| Crystal | Space group | Case | Functional | Remark | Result | expt. |
|---|---|---|---|---|---|---|
| nickel metaborate (NiB2O4) | C2/c | ↑↓↑↓ spin order | SOGGA | - | net magnetic moment μ 0.00 Bohr magnetons per atom | - |
| C4H8Br4O2Sn | Pbcn | - | r2SCAN+rVV10 | - | electron effective mass along the a axis 0.49 m_0; electron effective mass me* along the c direction 0.70 m_0; me* along b 4.6 m_0 | - |
| Tl2MgMnO6 | R3 | - | r²SCAN | - | net magnetic moment μ 0.00 Bohr magnetons per atom | - |
| Ba6Sn2Ge | P-62m | - | r²SCAN | - | plasma frequency 0.37 eV; rms electron group velocity at EF 4.14 ×10⁵ m/s; lowest Drude plasma frequency 0.29 eV; maximum plasma frequency 0.50 eV; resistivity scaling figure of merit ρλ for the best axis 862 ×10⁻¹⁶ Ω m² | - |
| sodium iron iridium oxide Na2FeIrO6 | R3 | - | r2SCAN+U | - | atomic volume 12.2 Å3/atom | - |
| KPuH2Br8 | P-1 | - | r2SCAN+rVV10 | - | EFG tensor eigenvalue Vzz for K -1.19 ×10²¹ V/m²; K-site field-gradient asymmetry parameter 0.51; magnitude of e²qQ/h at the K site 1.73 MHz; highest K NQR frequency 0.903 MHz; EFG tensor eigenvalue Vzz for H 1.63 ×10²¹ V/m²; H-site field-gradient asymmetry parameter 0.01 | - |
| cubic zinc selenide | - | - | r2SCAN+rVV10 | - | aggregate shear modulus 29.8 GPa; tensile modulus (isotropic) 78.0 GPa; isotropic transverse contraction ratio 0.309; second-order elastic constant C11 92.2 GPa; second-order elastic constant C12 55.8 GPa; second-order elastic constant C13 55.8 GPa | shear modulus 29.1 GPa, Young's modulus 71 GPa (Kodak Irtran 4), Poisson's ratio 0.28 (polycrystal, CVD), C11 85.9 GPa (295 K, ultrasonic pulse echo), C12 49.8 GPa (cubic) |
| magnesium cobalt fluoride MgCoF6 | P-31c | - | r2SCAN+U shifted to the HSE06 gap | - | photon energy hν at the 1 per micron onset of direct absorption 3.70 eV; theoretical absorption onset relative to the band gap 0.17 eV; photon energy hν at the 10 per micron onset of direct absorption 4.11 eV; direct optical absorption coefficient α at λ = 589 nm 0.00 per μm; ideal solar cell efficiency for a 0.5 μm thick absorber with direct absorption only 0.5 % | - |
| Yb4OCl6 | P63mc | - | r²SCAN | - | CBM effective mass 0.36 m_0 | - |
| CuHg2Be2GaTe6 | P2221 | - | r2SCAN+rVV10 | - | theoretical band-gap energy 0.95 eV | - |
| Mo2Rh6Pt | Fmmm | - | r²SCAN | - | 4d orbital population per Mo atom (occupied states) 5.0; occupied Mo 4d band centre relative to EF -3.16 eV; 4d orbital population per Rh atom (occupied states) 8.2; occupied Rh 4d band centre relative to EF -2.92 eV; 5d orbital population per Pt atom (occupied states) 8.8; occupied Pt 5d band centre relative to EF -4.36 eV | - |
| Ge2Te3 | P-31m | - | optB86b-vdW | - | layer exfoliation energy 26.7 meV/Å^2 | - |
| Ba2SrCaSb2O | Immm | - | r2SCAN+rVV10 and r2SCAN | - | wavenumber of the most intense infrared band 307 1/cm; intensity of the strongest IR band 774 km/mol; infrared intensity sum 3157 km/mol; highest polar longitudinal optical phonon frequency 345 1/cm | - |
| intermetallic Sr3Ga3Al | C2/m | - | r²SCAN | - | dip position in the reflection spectrum 580 nm; dip reflectance 49 % | - |
| intermetallic Cs4RbTh10Ga24 | Pmma | - | r2SCAN+rVV10 | the magnetic order is undecided | highest magnetic moment on any atom 0.07 μ_B; magnetisation μ0M 0.00 T; absolute value of the spin polarization at EF 6 % | - |
| ZnBeSe2 | P3m1 | at 300 K | r²SCAN | - | phonon frequency below which 50% of the heat is carried 57 1/cm; phonon frequency below which 90% of the heat is carried 128 1/cm | - |
| LiAsSe2 | Cc | - | r²SCAN | - | Pugh's ratio B/G 1.47; longitudinal sound velocity 3.14 km s⁻¹; transverse sound velocity 1.88 km s⁻¹; mean sound speed 2.08 km s⁻¹; Debye temp. 218 K; minimum lattice thermal conductivity κ_min 0.48 W/(m K) | - |
| C14H8Br2 | P21 | - | r2SCAN+rVV10 | - | first-order pressure coefficient of the electronic gap -82.5 meV/GPa; theoretical bandgap volume deformation potential αV 1.02 eV; theoretical hydrostatic deformation potential of the lowest direct gap (dE/d ln V) 0.60 eV; bulk modulus under hydrostatic loading 12.3 GPa | - |
| platinum disulfide (PtS2) | P63mc | - | r2SCAN and r2SCAN+rVV10 | - | largest linear electro-optic coefficient 5.17 pm/V; (n³r)_max 108 pm/V; maximum n³r/ε with ε along the applied field 14.2 pm/V | - |
| Ag6BrF7 | R3 | - | r²SCAN | - | ΔEf -1.10 eV per atom | - |
| yttrium scandium tin oxide Y2Sc2Sn2O | I4/mmm | Sn-119 Moessbauer spectrometry | r²SCAN | - | chemical isomer shift of tin relative to SnO2 or CaSnO3 1.71 mm/s; Sn quadrupole splitting 0.00 mm/s; EFG tensor eigenvalue Vzz for Sn -0.01 ×10²¹ V/m²; Sn-site field-gradient asymmetry parameter 0.00 | - |
| intermetallic Zn4GaAl | Pmmm | - | r²SCAN | - | ε′(633 nm) -25; imaginary part of the relative permittivity at 633 nm 17 | - |
| Ga4Sb3As | P-43m | - | r2SCAN+rVV10 | - | electron effective mass mn* (density of states) 0.14 m_0; effective density of states at the conduction band edge at 300 K 1.2e+18 per cm³; energy separation between the two lowest conduction bands 0.84 eV; effective hole mass 0.29 m_0; hole DOS effective mass 0.97 m_0; effective DOS Nv (T = 300 K) 2.4e+19 per cm³ | - |
| CdZn2SSe2 | I-4m2 | (100) surface, 10.0 Å thick | BLYP | doubtful: it includes the strain energy of another functional's geometry | surface formation energy 0.20 J m⁻² | - |